Xenon has no positive electron affinity: its atomic anion is unbound. In the gas phase, cesium has an electron affinity of 0.47 eV as a free atom. Barium has an electron affinity of 0.14 eV. For lanthanum, the electron affinity is 0.56 eV.